When cotunnite HfO₂ (#62) (uniaxial [010] strain of -3%, laterally clamped) is calculated with PBEsol, the energy relative to the unstrained cell is 10.97 meV/atom and the uniaxial stress, positive in tension is -12.50 GPa.
When NaAl₅Ti₂O₁₂ (#55) is calculated with HSE06, the theoretical least direct gap is 4.61 eV, the density is 3.66 g/cm³ and the energy above competing phases is -6 meV/atom. In experiments on it, the density is 3.6 g/cm³ (single crystal, X-ray density, Weissenberg X-ray diffraction).
When a (10-10) slab of Mg₃Ru₂PtSn₃ (#189) (thickness t = 19.4 Å) is calculated with r²SCAN+SOC (remark: doubtful: it includes the strain energy of another functional's geometry), the surface energy is 1.2 J/m².
When Ti₅CN₄ (#87) is calculated with r2SCAN, the shear modulus is 203 GPa and the Young's modulus is 494 GPa. Measurements on Ti5CN4 (alloy, Fm-3m) find a Young's modulus of 451 GPa (298 K, sound velocity).
When tetragonal HgCdTe₂(001) [zincblende (100)] on top of tetragonal bismuth oxybromide (001) is calculated with r²SCAN+rVV10, the work of separation is 0.21 J/m² and the shortest distance across is 3.56 Å.
We ran r²SCAN shifted to the HSE06 gap on SrRh2O4 (Pnma) and found that its refractive index at long wavelengths is 2.56, its electronic permittivity is 6.58, its refractive index at 589 nm is 2.74, its birefringence at long wavelengths is 0.077, its birefringence at 589 nm is 0.068 and its onset of direct absorption at 1 per μm is 2.88 eV.
We ran r2SCAN on MgSeO₄ (#62) and found that its rms displacement along one axis at 298 K (Mg) is 0.096 Å, its rms displacement along one axis at 298 K (Se) is 0.072 Å and its rms displacement along one axis at 298 K (O) is 0.096 Å.
We ran r²SCAN with spin–orbit coupling on electrons in the conduction band of Ho₂O₂(SO₄) (#15) and found that its Seebeck coefficient at 900 K (doping 1e+18 per cm³) is -664 μV/K, its Seebeck coefficient at 900 K (doping 1e+19 per cm³) is -466 μV/K, its Seebeck coefficient at 900 K (doping 1e+20 per cm³) is -272 μV/K and its Seebeck coefficient at 900 K (doping 1e+21 per cm³) is -97 μV/K.
When 39.1La₂O₃–43.8HfO₂–17.2Nb₂O₅ glass (mol%) is calculated with r²SCAN+rVV10 (remark: a learned potential made the glass), the electronic dielectric constant is 4.28 and the static dielectric constant is 25.2.
When FrRaP (#62) is calculated with r²SCAN+rVV10, the energy above hull is 0.0 meV/atom, the density is 6.46 g/cm³ and the formation energy with spin-orbit coupling is -0.793 eV/atom.
We ran r²SCAN+U+rVV10 on HfVBr₆ (#162) and found that its isochoric specific heat at 298 K is 0.270 J/(g K).
When Ba₂CaNbO₆ (#12) is calculated with LDA, the theoretical band gap is 0.0 eV.